r2SCAN meta-GGA run on monoclinic Zr2LiN3 in C2/m finished: mass density = 5.45 g/cm^3
DFT (PBEsol) run on GaAlN2 in C222, Cd substituting for Al, under -1.5% of biaxial strain in the (110) plane ({100} on the underlying cubic axes), 1 in 8 finished: lattice parameter a = 4.377 Å, cell length b = 4.606 Å, lattice parameter c = 4.356 Å, average distance from the impurity site to the 4 nearest atoms = 2.157 Å, volumetric strain based on volume per atom = 2.057 %
MACE-MPA-0 (machine-learned potential) run on orthorhombic In2CuAg in Pmm2 finished: bulk modulus K = 40 GPa
HSE06 with spin-orbit coupling run on tetragonal PaCI in P4/nmm finished: Eg (HSE06+SOC) = 1.68 eV, valence-band-edge spin splitting calculated with HSE06 = 0.000 meV, HSE06 Rashba coefficient αR at the VBM = 0.00 eV Å, HSE06 spin splitting at the conduction band minimum = 0.000 meV, Rashba spin-orbit coupling parameter at the bottom of the conduction band in HSE06 = 0.00 eV Å, valley splitting at the valence band maximum (HSE06) = 0.000 meV
r2SCAN meta-GGA run on tetragonal Co2RuTa in P4/mmm finished: minimum optical phonon frequency ω_min at the Γ point (imaginary modes negative) = 143.9 cm^-1
MEAM (force field) run on gamma AlTi, +1.5% biaxial strain parallel to (001) finished: minimum optical phonon frequency ω_min at the Γ point (imaginary modes negative) = 240.4 cm^-1
r2SCAN meta-GGA run on trigonal Ta2MgPb3O9 in P3m1 finished: total magnetic moment per atom = 0.0 Bohr magnetons per atom
r2SCAN meta-GGA run on orthorhombic NaSiBO4 in Pca21 finished: cell volume per atom = 11 Å3/atom [experiment: NaSiBO4 (P63): volume = 10.25 Å³/atom (diffraction)]
PBE0 run on tetragonal SnCsF5 in P4/mmm finished: cell volume per atom = 22 Å3/atom
DFT (PBE) run on Nb3VO6 in R-3 finished: mass density = 5.44 g/cm^3, energy relative to competing phases = 2 meV per atom, cohesive energy = 6.83 eV/atom, total density of states (TDOS) at EF = 0.42 per eV per atom
r2SCAN meta-GGA run on tetragonal BaN6 in I422 finished: mass density = 3.06 g/cm^3, energy relative to competing phases = 76 meV per atom, cohesive energy = 4.61 eV/atom [experiment: BaN6 (P21/m): density = 3.22 g/cm³]
anisotropic Eliashberg theory in PBEsol run on trigonal Al2Sr3Si4 in P-3m1 finished: superconducting critical temperature Tc (anisotropic Migdal–Eliashberg) = 4.3 K
SevenNet-0 (machine-learned potential) run on TiMo2CN2 in P-6m2 finished: minimum optical phonon frequency ω_min at the Γ point (imaginary modes negative) = 110.8 cm^-1
r2SCAN meta-GGA run on cubic CoFe2Mn in F-43m finished: maximum local magnetic moment = 3.30 μ_B, saturation magnetic polarisation Js = 2.55 T, unsigned degree of spin polarisation at EF = 74 %, FM stabilisation energy against the most favourable competing order = 92 meV per magnetic atom
r2SCAN meta-GGA run on Tl3ErTeO6 in R-3c finished: cell volume per atom = 18 Å3/atom
DFT (PBE) run on galena (PbS), +2.4% biaxial strain parallel to (001) finished: energy relative to the unstrained structure = 12.00 meV per atom, ⟨σ∥⟩ (tension positive) = 2.805 GPa
BEEF-vdW run on rhombohedral TcNb3Cs2O12 in R3m finished: heat of formation = -2.3 eV/atom
SevenNet-0 (machine-learned potential) run on L12 Ni3Ge, under 12 GPa finished: minimum optical phonon frequency ω_min at the Γ point (imaginary modes negative) = 157.6 cm^-1
DFT (PBEsol) run on tetragonal OsS2 in P42/mnm (remark: doubtful: the cell is unstable against strain in DFT) finished: elastic stiffness constant C11 = -82.41 GPa, elastic stiffness constant C12 = 457.4 GPa, elastic stiffness constant C13 = 131.2 GPa, elastic stiffness constant C33 = 390.0 GPa, elastic stiffness constant C44 = 79.07 GPa
HSE06 hybrid DFT run on tetragonal KN3 in P4/mmm finished: calculated band gap = 4.9 eV
HSE06 hybrid DFT run on tetragonal SrLiP in P4/nmm finished: calculated band gap = 1.5 eV
r²SCAN+rVV10 run on monoclinic As2SeS2 in Cm finished: cell volume per atom = 27 Å3/atom
a hybrid's calculation of manganese's light (HSE06 ΔSCF on r²SCAN+U's structure, scaled to measurement) run on orthorhombic CdSO4 in Cmcm finished: emission energy Eem of Mn²⁺ = 2.44 eV
r²SCAN+rVV10 run on cubic TlRbCl3 in Fm-3m finished: mass density = 3.95 g/cm^3, energy relative to competing phases = 56 meV per atom, cohesive energy = 2.96 eV/atom